First-principles data

VNiRhIr [Pmmm] was studied in r²SCAN, where its interband contribution to ε<sub>2</sub> at 3 eV equals 27 and its interband contribution to ε<sub>2</sub> at 5 eV equals 7.0.
ZrTa<sub>3</sub>Ni<sub>2</sub> [Fmm2] was studied in r²SCAN, where its interband contribution to ε<sub>2</sub> at 0.5 eV equals 89, its interband contribution to ε<sub>2</sub> at 0.75 eV equals 72, its interband contribution to ε<sub>2</sub> at 1 eV equals 54, its interband contribution to ε<sub>2</sub> at 1.25 eV equals 45, its interband contribution to ε<sub>2</sub> at 1.5 eV equals 36 and its interband contribution to ε<sub>2</sub> at 2 eV equals 26.
Within r²SCAN, HgAu<sub>2</sub>F<sub>8</sub> [P4/mcc] is found to have a convex hull distance ΔE<sub>hull</sub> of 0.0 meV atom⁻¹, a cohesive energy E<sub>c</sub> of 2.65 eV atom⁻¹, a volumetric mass density of 7.08 g/cm3 and a ΔH<sub>f</sub> (incl. SOC) of -1.357 eV atom⁻¹.
Within r2SCAN and r2SCAN+rVV10, BiInS<sub>3</sub> [Pnma] is found to have an ε<sub>∞</sub> of 8.81, a vibrational part of the static dielectric constant of 19.3, a refractive index of 2.97, a n<sub>max</sub> − n<sub>min</sub> of 0.251, a sub-bandgap reflectance of 0.246 and an electronic polarizability of 20.6 Å³ per formula unit.
HfNiCuSi2 [I-4m2] was studied in r²SCAN, where its interband contribution to ε<sub>2</sub> at 3 eV equals 16 and its interband contribution to ε<sub>2</sub> at 5 eV equals 11.
WV<sub>2</sub>Re<sub>2</sub>Al [Imm2] (1 + 1 superlattice) was studied in r²SCAN, where its cell volume per atom equals 14.8 Å³ per atom.
Within r²SCAN, YTi<sub>3</sub>O<sub>6</sub> [P-1] is found to have a cell volume per atom of 12.2 Å³ per atom.
Within r²SCAN, W<sub>57</sub>Ti<sub>35</sub>Zn<sub>8</sub> glass (remark: a learned potential made the glass; some cells are partly ordered; this method failed its lab check) is found to have a combined electronic and vibrational thermal conductivity at 600 K of 9.93 W/(m·K).
A sheet of TiMoSe4 was studied in r2SCAN+rVV10, where its electron work function equals 5.84 eV.
Within r²SCAN, Zn<sub>5</sub>Pb [R32] is found to have a second-order elastic constant C<sub>33</sub> of 62.95 GPa, a second-order elastic constant C<sub>44</sub> of 9.73 GPa, a Hill-averaged Poisson ratio of 0.423, a v<sub>L</sub> (polycrystal) of 2.993 km s⁻¹, a transverse elastic wave velocity in the polycrystal of 1.093 km s⁻¹ and a Debye temperature derived from elastic moduli of 139.3 K.
Li<sub>4</sub>SrYb<sub>2</sub>P<sub>4</sub> [Immm] was studied in r²SCAN, where its density of states at the Fermi level equals 0.52 per eV per atom.
Within r2SCAN+rVV10, SrAcAgTe<sub>3</sub> [P2<sub>1</sub>/m] is found to have a cell volume per atom of 35.4 Å³ per atom.
Within r2SCAN+U, CuCr(PO<sub>4</sub>)<sub>2</sub> [P2<sub>1</sub>/m] is found to have a Cr quadrupolar coupling magnitude of 37.4 MHz and a highest pure quadrupole resonance frequency of chromium of 21.4 MHz.
Within r2SCAN+rVV10, P2TeO6F2 [P-3] is found to have a cell volume per atom of 14.1 Å³ per atom.
O-site C (C<sub>O</sub>) in MgSeO<sub>3</sub> [Pnma] (site 8d at 0.18 0.08 0.36) was studied in r2SCAN with HSE06 band edges, where its N<sub>unpaired</sub> (q = +4) equals 0.00, its N<sub>unpaired</sub> (q = +2) equals 0.00, its N<sub>unpaired</sub> (q = +1) equals 1, its N<sub>unpaired</sub> (q = 0) equals 0.00, its N<sub>unpaired</sub> (q = -1) equals 1 and its N<sub>unpaired</sub> (q = -2) equals 0.00.
AlSb was studied in revPBE+D3 (remark: without LO-TO splitting), where its highest-frequency Γ mode without LO–TO splitting equals 324 cm⁻¹. Measurements on it find a highest zone-centre phonon of 319 cm⁻¹ (infrared reststrahlen reflectivity).
Within r2SCAN with HSE06 band edges, the interface between Cd<sub>3</sub>Be and HfO<sub>2</sub> (remark: a learned potential made the glass; doubtful) is found to have a p-SBH of 4.188 eV.
CaCdSe<sub>2</sub> [R-3m] was studied in HSE06, where its theoretical band gap equals 2.60 eV.
Within r²SCAN, MnB<sub>4</sub> [P6<sub>3</sub>/mmc] is found to have a bulk modulus K of 270 GPa. Measurements on MnB4 (monoclinic, Peierls-distorted, P21/c) find a bulk modulus of 254 GPa (synchrotron powder X-ray diffraction in diamond anvil cell).
Electron carriers in BaAg<sub>2</sub>SiSeS<sub>3</sub> [P1] was studied in r2SCAN+SOC, where its maximum power factor divided by relaxation time at 300 K equals 2.5 ×10¹⁰ W/(m K² s), its maximum power factor divided by relaxation time at 600 K equals 8.5 ×10¹⁰ W/(m K² s) and its maximum power factor divided by relaxation time at 900 K equals 16 ×10¹⁰ W/(m K² s).
Within HSE06, the (100) surface plane of Co<sub>3</sub>Ga [I4/mmm] (3.6 Å film) is found to have a magnetization M of 1.37 Bohr magnetons per atom.
Within r²SCAN, Y<sub>7</sub>Rh<sub>2</sub>Se<sub>2</sub> [Imm2] is found to have a plasma energy ħω_p of 1.44 eV, a root-mean-square Fermi velocity of 1.92 ×10⁵ m/s, a product of resistivity and mean free path of 50.7 ×10⁻¹⁶ Ω m², an ω<sub>p</sub>,min of 0.85 eV, an ω<sub>p</sub>,max of 2.04 eV and a resistivity scaling figure of merit ρλ for the best axis of 28.2 ×10⁻¹⁶ Ω m².
Ni2AuAl [Pmmn] was studied in r²SCAN, where its electric field gradient V<sub>zz</sub> at Ni equals 0.92 ×10²¹ V/m², its quadrupole asymmetry parameter for nickel equals 0.65, its Ni quadrupolar coupling magnitude equals 3.60 MHz, its highest pure quadrupole resonance frequency of nickel equals 1.92 MHz, its electric field gradient V<sub>zz</sub> at Al equals 0.29 ×10²¹ V/m² and its quadrupole asymmetry parameter for aluminum equals 0.23.
Within r²SCAN, the (111) surface plane of NaCl-type PaN is found to have a surface formation energy of 2.23 J/m^2.
Within r²SCAN, the (015) surface plane of HfW<sub>2</sub>B<sub>4</sub> [Immm] is found to have an electron work function of 4.43 eV.
Within r²SCAN, Sr2Ag2AsPO8 [Amm2] (-2% uniaxial strain along [010]) (remark: without LO-TO splitting) is found to have a highest-frequency Γ mode without LO–TO splitting of 1025 cm⁻¹.
Within r²SCAN, ordered Mg<sub>0.5</sub>Zn<sub>0.5</sub>Al<sub>3</sub> [Amm2] is found to have an electric field gradient V<sub>zz</sub> at Mg of 0.22 ×10²¹ V/m², a quadrupole asymmetry parameter for magnesium of 0.59, a Mg quadrupolar coupling magnitude of 1.05 MHz and a highest pure quadrupole resonance frequency of magnesium of 0.297 MHz.
The (111) surface plane of Mn<sub>2</sub>VAl [Fm-3m] (Mn-terminated, with Al beneath) was studied in r²SCAN, where its electron work function equals 3.42 eV.
Ta3GaN [Cmcm] was studied in r²SCAN, where its 400–700 nm absorption cross section per volume of a sphere in water in the small-particle limit equals 12 μm²/μm³ and its 700–1350 nm absorption cross section per volume of a sphere in water in the small-particle limit equals 4.3 μm²/μm³.
Tl<sub>2</sub>SnClF<sub>5</sub> [I4mm] was studied in HSE06, where its theoretical lowest direct bandgap equals 5.16 eV, its theoretical E<sub>g</sub>^SOC equals 4.73 eV and its theoretical spin-orbit-corrected direct band-gap energy equals 4.98 eV.
antifluorite K<sub>2</sub>Te was studied in r2SCAN and r2SCAN+rVV10, where its static dielectric constant equals 5.4.
Within r²SCAN, Al5B2P2As5 [R3m] is found to have a hole eff. mass (directional harmonic avg.) of 0.318 m_e.